First-principles data

| Compound | Space group | System | Functional | Remark | Result | experiment |
|---|---|---|---|---|---|---|
| Y2TeS2 | P-3m1, No. 164 | - | r²SCAN+rVV10 | - | calculated least direct gap 2.35 eV; calculated band gap with spin-orbit coupling 1.80 eV | - |
| CaPdPb | P-62m | - | r2SCAN | - | formation energy -0.7 eV per atom | - |
| bismuth platinum iridium oxide (Bi2PtIrO8) | P2/m, No. 10 | - | r2SCAN | - | magnetic moment 0.0 μB per atom | - |
| lanthanum cobalt chromium oxide (La4Co3CrO12) | P-1, No. 2 | - | r²SCAN+U shifted to the HSE06 gap | - | calculated onset above band gap 0.56 eV; onset of direct absorption at 10 per μm 3.49 eV; direct absorption at 589 nm 0.00 per μm; efficiency of an ideal solar cell 0.5 μm thick by direct absorption 6.5 % | - |
| P63mc ZnO(11-20) on Fm-3m CaO(100), fit 2 | - | - | r²SCAN+rVV10 with HSE06 band edges | - | valence offset (film less substrate) -0.555 eV; conduction offset (film less substrate) -3.35 eV | - |
| mercury tin selenide (HgSnSe) | P3m1, No. 156 | - | r²SCAN+rVV10 | - | shear modulus 11.0 GPa; Young's modulus 29.0 GPa; Poisson ratio 0.32; density 8.02 g/cm³; hydrostatic bulk modulus 26.0 GPa; universal anisotropy index 3.9 | - |
| La2Pt4In3Sn | P-4m2 | - | r2SCAN | - | width of hyperbolic range 0.00 eV; mean interband ε2 from 800 to 2500 nm 38 | - |
| CsK2RhO4 | I-42m | - | r2SCAN | - | nearest neighbours (Rh–O) 1.84 Å; nearest neighbours (K–O) 2.62 Å; nearest neighbours (Cs–O) 3.23 Å | - |
| ScRhAu2 | P4/mmm | +1.5% uniaxial strain along [110] | r2SCAN | - | lowest optical phonon at the zone centre (negative if imaginary) 93.86 cm⁻¹ | - |
| barium platinum gallium arsenide (Ba2Pt6GaAs) | R-3m, No. 166 | - | r2SCAN | - | interband ε2 (0.5 eV) 61; interband ε2 (0.75 eV) 37; interband ε2 (1 eV) 21; interband ε2 (1.25 eV) 17; interband ε2 (1.5 eV) 15; interband ε2 (2 eV) 18 | - |
| ZnAs2 | Pna21 | - | LDA | doubtful: it includes the strain energy of another functional's geometry | formation energy -0.1 eV per atom | ZnAs2 (P21/c): formation enthalpy = -73.61 kJ/mol (emf of a molten-salt cell) |
| TaRu3 intermetallic | R-3m, No. 166 | - | r2SCAN | - | elastic constant (C11) 443 GPa; elastic constant (C12) 254 GPa; elastic constant (C13) 188 GPa; elastic constant (C33) 531 GPa; elastic constant (C44) 113 GPa; elastic constant (C14) -12.8 GPa | - |